| crystal | symmetry | functional | result | experimental value |
|---|---|---|---|---|
| intermetallic HfNiBi | Pmma, no. 51 | PBEsol+DMFT | γel 4.446 mJ/(mol K²) | - |
| intermetallic Ti2TaAl3 | Cmmm, no. 65 | r²SCAN | convex hull distance ΔE_hull 19 meV atom⁻¹; cohesion energy 5.08 eV atom⁻¹; D(EF) 0.59 per eV per atom; bare Sommerfeld coefficient 8.34 mJ/(mol K²); calculated density 6.13 g/cm³; energy of formation including the spin-orbit interaction -0.395 eV atom⁻¹ | - |
| lutetium orthoarsenate (LuAsO4) | I41/amd, no. 141 | PBEsol | directionally averaged linear coefficient of thermal expansion (CTE) at 300 K 3.840 ×10⁻⁶ K⁻¹; mean Gruneisen parameter ⟨γ⟩ (300 K) 0.673; heat capacity Cp at 300 K 111.90 J/(mol K); entropy at 298.15 K 120.60 J/(mol K) | - |
| intermetallic Ti5TaRh6 | Immm, no. 71 | r²SCAN | convex hull distance ΔE_hull 0.0 meV atom⁻¹; cohesion energy 6.12 eV atom⁻¹; D(EF) 0.54 per eV per atom; bare Sommerfeld coefficient 15.2 mJ/(mol K²); calculated density 9.69 g/cm³; energy of formation including the spin-orbit interaction -0.783 eV atom⁻¹ | - |
| intermetallic Mn2NbGa | P4/mmm, no. 123 | r²SCAN | convex hull distance ΔE_hull 84 meV atom⁻¹; cohesion energy 4.09 eV atom⁻¹; D(EF) 0.58 per eV per atom; bare Sommerfeld coefficient 5.48 mJ/(mol K²); calculated density 7.45 g/cm³ | - |
| intermetallic LaPdGa | P-6m2, no. 187 | PBEsol+DMFT | γel 4.593 mJ/(mol K²) | - |
| barium iridium silicide (BaIr2Si2) | I4/mmm, no. 139 | r²SCAN | convex hull distance ΔE_hull 57 meV atom⁻¹; cohesion energy 6.03 eV atom⁻¹; D(EF) 0.20 per eV per atom; bare Sommerfeld coefficient 2.40 mJ/(mol K²); calculated density 9.35 g/cm³; energy of formation including the spin-orbit interaction -0.878 eV atom⁻¹ | - |
| NbAs | P63/mmc | r²SCAN | convex hull distance ΔE_hull 77 meV atom⁻¹; cohesion energy 5.37 eV atom⁻¹; D(EF) 0.45 per eV per atom; bare Sommerfeld coefficient 2.12 mJ/(mol K²); calculated density 7.93 g/cm³ | NbAs (I41md): Sommerfeld coefficient 0.09 mJ/(mol K²) (below 7 K, by thermal relaxation calorimetry, on three single crystals together); NbAs (tetragonal, I41md): density 7.93 g/cm³ |
| K3Zn4F12 | Im-3m | r²SCAN | convex hull distance ΔE_hull 2 meV atom⁻¹; cohesion energy 3.66 eV atom⁻¹; D(EF) 0.31 per eV per atom; bare Sommerfeld coefficient 13.9 mJ/(mol K²); calculated density 3.97 g/cm³ | - |
| intermetallic Co4Rh | I4/m, no. 87 | PBEsol+DMFT | γel 66.30 mJ/(mol K²) | - |
| Pa2Br8F | Immm, no. 71 | r²SCAN+rVV10 | convex hull distance ΔE_hull 101 meV atom⁻¹; cohesion energy 4.21 eV atom⁻¹; D(EF) 1.01 per eV per atom; bare Sommerfeld coefficient 26.3 mJ/(mol K²); calculated density 4.48 g/cm³; energy of formation including the spin-orbit interaction -1.809 eV atom⁻¹ | - |
| intermetallic Au5InGa | P4/mmm, no. 123 | r²SCAN | convex hull distance ΔE_hull 49 meV atom⁻¹; cohesion energy 3.29 eV atom⁻¹; D(EF) 0.30 per eV per atom; bare Sommerfeld coefficient 4.97 mJ/(mol K²); calculated density 14.89 g/cm³; energy of formation including the spin-orbit interaction -0.094 eV atom⁻¹ | - |